{"formula": "CaGaN", "sg": "#129", "xc": "r²SCAN", "enthalpy of formation [eV/atom]": -0.86}
{"formula": "potassium germanium iodide", "sg": "#4", "xc": "r2SCAN+rVV10", "enthalpy of formation [eV/atom]": -0.85}
{"formula": "NiPdF6", "sg": "#148", "xc": "r2SCAN+U", "enthalpy of formation [eV/atom]": -1.80}
{"formula": "CBrCl3", "sg": "#160", "xc": "rev-vdW-DF2", "enthalpy of formation [eV/atom]": -0.13}
{"formula": "Li4CaN2", "sg": "I41/amd", "xc": "r²SCAN", "enthalpy of formation [eV/atom]": -0.59}
{"formula": "NaInV2Cl6", "sg": "P312", "xc": "r²SCAN", "enthalpy of formation [eV/atom]": -1.59}
{"formula": "Y4IrGa12", "sg": "#229", "xc": "r²SCAN", "enthalpy of formation [eV/atom]": -0.65}
{"formula": "RbSrVO4", "sg": "Cmcm", "xc": "r²SCAN", "enthalpy of formation [eV/atom]": -2.82}
{"formula": "GaCrReO6", "sg": "#102", "xc": "r2SCAN+rVV10", "enthalpy of formation [eV/atom]": -2.05}
{"formula": "Na2GeTeO6", "sg": "R3", "xc": "HSE", "enthalpy of formation [eV/atom]": -1.55}
{"formula": "antimony(III) oxyfluoride", "sg": "#9", "xc": "GGA-PBE", "enthalpy of formation [eV/atom]": -1.74}
{"formula": "NbWCN", "sg": "#156", "xc": "r²SCAN", "enthalpy of formation [eV/atom]": -0.68}
{"formula": "Zn2GaTe2SeI", "sg": "Cm", "xc": "r²SCAN", "enthalpy of formation [eV/atom]": -0.61}
{"formula": "MgSiNi3", "sg": "#221", "xc": "LDA", "enthalpy of formation [eV/atom]": 0.08}
{"formula": "YbZnGaH", "sg": "#129", "xc": "r²SCAN", "enthalpy of formation [eV/atom]": -0.52}
{"formula": "YbRu2SiP", "sg": "#107", "xc": "r²SCAN", "enthalpy of formation [eV/atom]": -1.03}
{"formula": "calcium manganite", "sg": "#62", "xc": "r2SCAN+U+rVV10", "enthalpy of formation [eV/atom]": -2.56, "observed": "formation enthalpy = -1238 kJ/mol (powder)"}
{"formula": "Pt2Sb3", "sg": "#194", "xc": "SevenNet-0 (machine-learned potential)", "enthalpy of formation [eV/atom]": -0.41}
{"formula": "KBCN", "sg": "Ima2", "xc": "r2SCAN+rVV10", "enthalpy of formation [eV/atom]": -0.21}
{"formula": "silver bromide", "sg": "#12", "xc": "HSE", "enthalpy of formation [eV/atom]": -0.47, "observed": "AgBr (Fm-3m): formation enthalpy = -100.37 kJ/mol (298 K)"}
{"formula": "Fe4CoIr3", "sg": "#123", "xc": "r²SCAN", "enthalpy of formation [eV/atom]": -0.17}
{"formula": "iron telluride", "sg": "#38", "xc": "r²SCAN", "enthalpy of formation [eV/atom]": 0.06}
{"formula": "LuSc(BO3)2", "sg": "R-3", "xc": "GGA-PBE", "enthalpy of formation [eV/atom]": -3.03}
{"formula": "Rh5B4", "sg": "P63/mmc", "xc": "GGA-PBE", "enthalpy of formation [eV/atom]": -0.37}
{"formula": "Sc2Fe2Ge2C", "sg": "#12", "xc": "r²SCAN", "enthalpy of formation [eV/atom]": -0.53}
{"formula": "Zr4NiZn", "sg": "#97", "xc": "r²SCAN", "enthalpy of formation [eV/atom]": -0.22}
{"formula": "Na5Hg3", "sg": "#193", "xc": "r2SCAN+rVV10", "enthalpy of formation [eV/atom]": -0.19}
{"formula": "TiNbMoAl5", "sg": "#123", "xc": "GGA-PBE", "remark": "doubtful: it includes the strain energy of another functional's geometry", "enthalpy of formation [eV/atom]": -0.27}
{"formula": "InGa2Se2S", "sg": "Cm", "case": "sheet, 1 layer", "xc": "PBE+D3(BJ)", "enthalpy of formation [eV/atom]": -0.51}
{"formula": "Rb2PtTe2", "sg": "#71", "xc": "r2SCAN+rVV10", "enthalpy of formation [eV/atom]": -0.94}
{"formula": "Li5NdCu2", "sg": "#65", "xc": "r²SCAN", "enthalpy of formation [eV/atom]": -0.04}
{"formula": "Na3ZrCl6F", "sg": "#186", "xc": "r²SCAN", "enthalpy of formation [eV/atom]": -2.25}